Simulation summary

r2SCAN+SOC gives hexagonal La<sub>2</sub>Ni<sub>3</sub>Sn (space group No. 187) a calculated band gap of 0.00 eV. r2SCAN gives ordered Ba0.5Sr0.5SeO3 (space group No. 148) (+1.5% uniaxial deformation along [1-100]) a calculated band gap of 4.70 eV. HSE06 predicts that monoclinic TaNbPt<sub>10</sub> (space group No. 12) has a calculated band gap of 0.00 eV. HSE06 gives UTe7O24 (space group R-3) a calculated band gap of 2.97 eV. HSE12 predicts that orthorhombic Cu<sub>2</sub>HgGeS<sub>2</sub>Se<sub>2</sub> (space group No. 42) has a calculated band gap of 1.17 eV. HSE06 gives orthorhombic CaIrGaSn (space group No. 36) (pressure: 1.5 GPa) a calculated band gap of 0.00 eV. HSE06 gives monoclinic Na<sub>3</sub>H<sub>2</sub>F (space group No. 15) a calculated band gap of 5.21 eV. r2SCAN+rVV10 predicts that monoclinic Ge(NH<sub>2</sub>)<sub>2</sub>F<sub>2</sub> (space group No. 12) has a calculated band gap of 4.69 eV. HSE06 predicts that rhombohedral Cd<sub>3</sub>S<sub>2</sub>Se (space group No. 160) has a calculated band gap of 1.73 eV. HSE06+D3(BJ) predicts that trigonal Tl<sub>4</sub>Ga<sub>4</sub>Se<sub>7</sub>Te (space group No. 156) has a calculated band gap of 0.29 eV. In experiments on NbGe2 (CrSi2 type, P6222), the band gap is 0 eV (metallic, no gap). rev-vdW-DF2 predicts that tetragonal NbGe<sub>2</sub> (space group No. 139) has a calculated band gap of 0.00 eV. r2SCAN+U predicts that LiYMn3O8 (space group Cm) has a calculated band gap of 2.14 eV. HSE06 predicts that monoclinic Ta<sub>2</sub>VO<sub>6</sub> (space group No. 12) has a calculated band gap of 2.55 eV. HSE06 gives monoclinic Cs<sub>3</sub>Ce<sub>2</sub>ThTe<sub>6</sub> (space group No. 12) a calculated band gap of 0.00 eV. HSE06 gives orthorhombic ZnHg<sub>3</sub>SSe<sub>2</sub>Te (space group No. 25) a calculated band gap of 0.16 eV. HSE06 predicts that Rb2KPdCl2F4 (space group I4/m) has a calculated band gap of 0.00 eV. HSE06 predicts that trigonal Pd<sub>9</sub>InSb<sub>2</sub> (space group No. 164) (shear strain of +2.25% between the [0001] and [1-100] directions) has a calculated band gap of 0.00 eV. HSE06 gives the monoclinic In<sub>2</sub>AlAs<sub>3</sub>(100) surface (space group No. 5) (18.9 Å thin film) a calculated band gap of 1.45 eV. HSE06 gives rhombohedral CaCrF<sub>6</sub> (space group No. 148) a calculated band gap of 3.22 eV. In the lab, TlBr (Pm-3m) shows a band gap of 2.63 eV (single crystal, luminescence excitation spectra). HSE06 gives NaCl-type TlBr a calculated band gap of 2.71 eV. r2SCAN predicts that monoclinic LiV<sub>15</sub>C<sub>8</sub> (space group No. 8) has a calculated band gap of 0.00 eV. HSE06 predicts that Ag2GeS2Se (space group Cmc21) has a calculated band gap of 1.58 eV. HSE06 gives tetragonal RbKCu<sub>4</sub>P<sub>2</sub> (space group No. 119) a calculated band gap of 1.45 eV. HSE06 predicts that rhombohedral Rb<sub>2</sub>HgNp<sub>3</sub>S<sub>8</sub> (space group No. 160) has a calculated band gap of 2.30 eV. r2SCAN predicts that Ba8Cu8O19 (space group P1) has a calculated band gap of 0.00 eV. In experiments on unstrained SnNb2O6 (C2/c), the band gap is 2.4 eV. DD-PBE0 predicts that foordite (SnNb<sub>2</sub>O<sub>6</sub>) (-4.5% equibiaxial strain in (001)) has a calculated band gap of 2.52 eV. HSE06 gives Na2AgPdCl6 (space group P1) a calculated band gap of 0.94 eV. HSE06 predicts that rhombohedral Sr<sub>3</sub>Lu<sub>4</sub>O<sub>9</sub> (space group No. 146) has a calculated band gap of 4.74 eV. r2SCAN predicts that tetragonal SrMoO<sub>2</sub>N (space group No. 123) has a calculated band gap of 0.00 eV. HSE06 predicts that LiCuGa2S4 (space group I-4) has a calculated band gap of 2.95 eV. r2SCAN predicts that orthorhombic Rb<sub>2</sub>BiF<sub>5</sub> (space group No. 62) has a calculated band gap of 4.94 eV. HSE06 gives rhombohedral CdZn<sub>4</sub>Se<sub>4</sub>Te (space group No. 160) (pressure: 2 GPa) a calculated band gap of 0.72 eV.